Computed values

r²SCAN+U run on CuMg₁₄FeO₁₆ (space group Pmmm) (remark: has imaginary modes; without LO-TO splitting) finished: ω_max(Γ) = 625 cm^-1
HSE06 + SOC run on NbSe2Br2 (space group P-1), electrons finished: Seebeck coefficient S at T = 900 K and doping concentration 1e+18 cm⁻³ = -734 uV/K, Seebeck coefficient S at T = 900 K and doping concentration 1e+19 cm⁻³ = -536 uV/K, Seebeck coefficient S at T = 900 K and doping concentration 1e+20 cm⁻³ = -338 uV/K, Seebeck coefficient S at T = 900 K and doping concentration 1e+21 cm⁻³ = -143 uV/K
DFT (r2SCAN) run on HfNiPd (space group Amm2) finished: ρλ product along the least favorable axis = 54.7 ×10⁻¹⁶ Ω m²
DFT (r2SCAN) run on K₂F (space group P3̄m1), (011̄2) facet finished: γ_surf = 0.1 J/m²
DFT (r2SCAN) run on Rh7Sb (space group Fm-3m) finished: E_form = -0.1 eV atom⁻¹
r²SCAN+rVV10 and r²SCAN run on Cu₂GaAlTe₄ (space group I4̄) finished: 16 component of the elastic stiffness tensor in Voigt notation = -0.1 GPa
r²SCAN with HSE06 band edges run on CsK₂Ho(PO₄)₂ (space group P3̄m1), H interstitial (remark: 4f levels left out) finished: (1+/1-) transition level above the valence band = 4.68 eV, (1+/1-) transition level below the conduction band = 2.12 eV
DFT-PBEsol run on AuCoS2 (space group R-3m) finished: cell length a = 3.316 Å, cell length c = 20.51 Å, ρ = 8.165 g/cm3, mean distance to the closest neighbouring atom = 2.237 Å
DFT (r2SCAN) run on Na2Ba6Ru2V2O17 (space group P63/mmc) finished: energy separation to the next valence band of the same spin = 0.00 eV
DFT (r2SCAN) run on KYP₄O₁₂ (space group C2/c), 300 K finished: median mean free path (MFP) of heat-conducting phonons = 4.7 nm, v_median of heat-carrying phonons = 2.4 km s⁻¹, thermal-conductivity-weighted median phonon lifetime = 2.0 ps
r²SCAN+DMFT at 600 K with a fixed double counting, paramagnetic run on Fe₃Sn₇ (space group Im3̄m) finished: band gap of the paramagnetic state from DMFT = 0.0 eV, largest equal-time local moment along one axis in DMFT = 1.96 μ_B, long-time μ_loc (DMFT) = 0.90 μ_B
DFT (r2SCAN) run on AgCo5S8 (space group F-43m) finished: unscreened free-electron (Drude) plasma energy = 1.73 eV, first (lowest) plasmon energy = 22.22 eV, percentage of solar radiation absorbed by an opaque slab = 58 %, T_lum (film thickness 10 nm) = 32 %, absorptive part ε2 of the interband dielectric function averaged from 800 to 2500 nm = 15
r²SCAN+rVV10 with HSE06 band edges run on Al(100)/Rb₂HgO₂(110), coincidence cell 3 (remark: this method failed a lab check: a barrier's change between two metals on one substrate) finished: φBn = 0.837 eV, φBp = 2.56 eV
r²SCAN0+SOC run on Al₅NPAs₃ (space group Cm) finished: volume = 19 Å³/atom
r²SCAN+rVV10 run on amorphous indium-silver-arsenic-selenium (14 at.% In, 9 at.% Ag, 5 at.% As and 72 at.% Se) (remark: a learned potential made the glass) finished: harmonic cV at 500 K = 0.285 J/g·K, harmonic cV at 600 K = 0.286 J/g·K
r²SCAN, Reuss's bound at 300 K run on ScAl(BO3)2 (space group R-3) finished: r2SCAN Reuss-averaged bulk modulus at 300 K = 186.4 GPa
hybrid DFT (HSE06) run on Ga₂AlN₃ (space group I4̄m2), uniaxial [110] strain of +1.6% finished: calculated minimum direct band gap = 3.681 eV; vs lab value: Ga2AlN3 (alloy, P63mc): band gap = 4.09 eV (film, photoluminescence peak)
DFT (r2SCAN) run on Ni₅ZnGa₂ (space group I4/mmm) finished: ħω_p = 5.02 eV, √⟨v_F²⟩ = 4.67 ×10⁵ m/s, figure of merit ρ0λ = 9.41 ×10⁻¹⁶ Ω m², lowest Drude plasma frequency = 3.94 eV, ωp,max = 5.49 eV, ρλ along the most favorable axis = 7.69 ×10⁻¹⁶ Ω m²
PET-OMat-S (machine-learned potential) run on Ba₃STe₂ (space group I4/mmm) (remark: without LO-TO splitting) finished: ω_max(Γ) = 176 cm^-1
r²SCAN+rVV10 run on MgRuCl6 (space group P-31m) finished: effective mass of electrons in the (001) plane = 3.4 m_0
DFT (r2SCAN) run on K₂AgAsO₄ (space group I4̄) finished: mean K Bader volume = 19.5 Å3, mean Ag Bader volume = 21.6 Å3, mean As Bader volume = 8.1 Å3, mean O Bader volume = 16.5 Å3
DFT (r2SCAN) run on MgIn₂Se₄ (space group P4̄2m) finished: E_form = -0.9 eV atom⁻¹
DFT (r2SCAN) run on VPt₃ (space group P6₃/mmc) finished: net spin moment = 0.0 μ_B/atom; vs lab value: VPt3 (Pm-3m): saturation moment per atom = 0.025 μB (4.2 K, high-field magnetization to 150 kOe)
r²SCAN with HSE06 band edges run on B-Nb₂O₅, interstitial O finished: unpaired electron number in the q = +2 state = 0.00, unpaired electron number in the q = +1 state = 1, unpaired electron number in the q = 0 state = 0.00, unpaired electron number in the q = -2 state = 0.00